Co₂Nb [Fd-3m]
functional: LDA
density of states within about 0.2 eV of the Fermi level: 1.496 states/eV per atom

Ti₂PtRh [P4/mmm]
functional: PBE
density of states within about 0.2 eV of the Fermi level: 1.217 states/eV per atom
mean Fermi velocity: 3.335 10⁵ m/s

AlB2-type ScB2 [P6/mmm]
functional: r²SCAN
density of states within about 0.2 eV of the Fermi level: 0.281 states/eV per atom
mean Fermi velocity: 6.307 10⁵ m/s
Drude plasma energy (mean over directions): 5.566 eV
Drude plasma energy (in the basal plane): 5.702 eV
Drude plasma energy (along c): 5.284 eV
resistivity times mean free path, ρλ (mean over directions): 10.62 10⁻¹⁶ Ω m²

A15 V₃Ge [Pm-3n]
functional: LDA
density of states within about 0.2 eV of the Fermi level: 1.475 states/eV per atom

SnAuPdSb [P3m1]
functional: PBE
density of states within about 0.2 eV of the Fermi level: 0.410 states/eV per atom
mean Fermi velocity: 8.636 10⁵ m/s

Al₃CuAg [P3m1]
functional: r²SCAN
density of states within about 0.2 eV of the Fermi level: 0.241 states/eV per atom
shear modulus (Hill average): 39.75 GPa
Young's modulus (Hill average): 105.8 GPa
elastic constant C11: 174.5 GPa
elastic constant C12: 84.96 GPa
elastic constant C13: 53.37 GPa

RhRu₅ [R32]
functional: PBEsol
density of states within about 0.2 eV of the Fermi level: 0.876 states/eV per atom
Drude plasma energy (mean over directions): 7.212 eV
Drude plasma energy (in the basal plane): 6.758 eV
Drude plasma energy (along c): 8.043 eV
resistivity times mean free path, ρλ (mean over directions): 5.678 10⁻¹⁶ Ω m²
resistivity times mean free path, ρλ (in the basal plane): 6.677 10⁻¹⁶ Ω m²

WMoN₂ [P-6m2]
functional: PBE
density of states within about 0.2 eV of the Fermi level: 0.546 states/eV per atom
mean Fermi velocity: 6.067 10⁵ m/s

Ga₂Ni [P-3m1]
functional: RPBE
density of states within about 0.2 eV of the Fermi level: 0.480 states/eV per atom

γ-CuTi-type AgTi, (001)-plane biaxial strain: +3%, cell clamped out of plane
functional: PBE+rVV10L
density of states within about 0.2 eV of the Fermi level: 0.463 states/eV per atom
mean in-plane stress, positive in tension: 6.289 GPa

GaPtMn [F-43m]
functional: PBE
remark: not the ground state
density of states within about 0.2 eV of the Fermi level: 1.030 states/eV per atom
mean Fermi velocity: 3.085 10⁵ m/s
spin polarisation near the Fermi level: -56.22 %
largest spin moment on one atom: 3.526 μB

InCu₂Zr [Fm-3m]
functional: LDA
density of states within about 0.2 eV of the Fermi level: 0.322 states/eV per atom
mean Fermi velocity: 7.025 10⁵ m/s

CuTa₃(111) surface [Pm-3m], slab thickness = 9.3 Å
functional: PBEsol
density of states within about 0.2 eV of the Fermi level: 1.244 states/eV per atom

WP [P6₃/mmc]
functional: PBE
density of states within about 0.2 eV of the Fermi level: 0.385 states/eV per atom
mean Fermi velocity: 6.835 10⁵ m/s

NbW2Mo2 [Fmm2], +1.5% biaxial strain in the (001) plane
functional: PBEsol
density of states within about 0.2 eV of the Fermi level: 0.485 states/eV per atom
energy relative to the unstrained cell: 9.156 meV/atom
mean in-plane stress, positive in tension: 6.279 GPa

W3Nb [Pm-3m]
functional: LDA
density of states within about 0.2 eV of the Fermi level: 1.387 states/eV per atom
mean Fermi velocity: 3.654 10⁵ m/s

NiPtScSi₂ [I4mm], fixed LaPtNiSi₂ cell
functional: PBEsol
density of states within about 0.2 eV of the Fermi level: 0.506 states/eV per atom

Ta₂GeSi₃ [P4mm], fixed W₂GeSi₃ cell
functional: PBE
density of states within about 0.2 eV of the Fermi level: 0.265 states/eV per atom

AlGaAs₂ [R-3m]
functional: r²SCAN
density of states within about 0.2 eV of the Fermi level: 0.478 states/eV per atom
mean Fermi velocity: 7.209 10⁵ m/s

hexagonal close-packed La, biaxial ε_∥ = -1.5%, (10-10) plane
functional: PBEsol
density of states within about 0.2 eV of the Fermi level: 1.742 states/eV per atom
Drude plasma energy (mean over directions): 5.416 eV
resistivity times mean free path, ρλ (mean over directions): 8.052 10⁻¹⁶ Ω m²
energy relative to the unstrained cell: 3.264 meV/atom
mean in-plane stress, positive in tension: -0.975 GPa

TaSSe, sheet
functional: rev-vdW-DF2
density of states within about 0.2 eV of the Fermi level: 0.800 states/eV per atom

TaNbRu2 [P4/mmm]
functional: r²SCAN
density of states within about 0.2 eV of the Fermi level: 0.822 states/eV per atom
mean Fermi velocity: 4.090 10⁵ m/s
Drude plasma energy (mean over directions): 5.607 eV
Drude plasma energy (in the basal plane): 5.776 eV
Drude plasma energy (along c): 5.255 eV
resistivity times mean free path, ρλ (mean over directions): 8.213 10⁻¹⁶ Ω m²

InCuAu [F-43m]
functional: MS2
density of states within about 0.2 eV of the Fermi level: 0.399 states/eV per atom
mean Fermi velocity: 10.97 10⁵ m/s

C16 NiZr₂, fixed Zr₂Si cell
functional: WC
density of states within about 0.2 eV of the Fermi level: 1.121 states/eV per atom

W3Ti2 [I4/mmm]
functional: revPBE
density of states within about 0.2 eV of the Fermi level: 1.237 states/eV per atom

Ca2N [R-3m], +1.5% biaxial strain in the (0001) plane
functional: r²SCAN
density of states within about 0.2 eV of the Fermi level: 0.273 states/eV per atom
mean Fermi velocity: 5.113 10⁵ m/s
Drude plasma energy (mean over directions): 2.777 eV
Drude plasma energy (in the basal plane): 3.343 eV
Drude plasma energy (along c): 0.883 eV
resistivity times mean free path, ρλ (mean over directions): 32.82 10⁻¹⁶ Ω m²
lab value: unstrained Ca2N (R-3m): plasma energy = 2.78 eV (Drude-Lorentz fit to reflectivity)

tetragonal LaC2 [I4/mmm], -1% uniaxial strain along [110]
functional: RPBE
density of states within about 0.2 eV of the Fermi level: 0.341 states/eV per atom
mean Fermi velocity: 7.052 10⁵ m/s

beta-Sn [I41/amd], at 2 GPa
functional: LDA+SOC
density of states within about 0.2 eV of the Fermi level: 0.434 states/eV per atom
mean Fermi velocity: 13.18 10⁵ m/s

zinc-blende TaC
functional: r²SCAN
density of states within about 0.2 eV of the Fermi level: 0.359 states/eV per atom
mean Fermi velocity: 6.973 10⁵ m/s

4H-Ag, initial structure: P63/mmc
functional: SCC-DFTB (tight binding)
density of states within about 0.2 eV of the Fermi level: 0.346 states/eV per atom
mean Fermi velocity: 11.29 10⁵ m/s
energy relative to the fcc structure: -2.65 meV/atom

NiAs-type CuSn [P6₃/mmc], biaxial ε_∥ = -1.2%, (0001) plane
functional: r²SCAN
density of states within about 0.2 eV of the Fermi level: 0.300 states/eV per atom
mean Fermi velocity: 11.64 10⁵ m/s
Drude plasma energy (mean over directions): 8.257 eV
Drude plasma energy (in the basal plane): 8.596 eV
Drude plasma energy (along c): 7.535 eV
resistivity times mean free path, ρλ (mean over directions): 9.206 10⁻¹⁶ Ω m²

AgIr₂W [P4/mmm]
functional: r²SCAN
density of states within about 0.2 eV of the Fermi level: 0.735 states/eV per atom
mean Fermi velocity: 5.530 10⁵ m/s
shear modulus (Hill average): 99.47 GPa
Young's modulus (Hill average): 261.0 GPa
elastic constant C11: 432.2 GPa
elastic constant C12: 123.9 GPa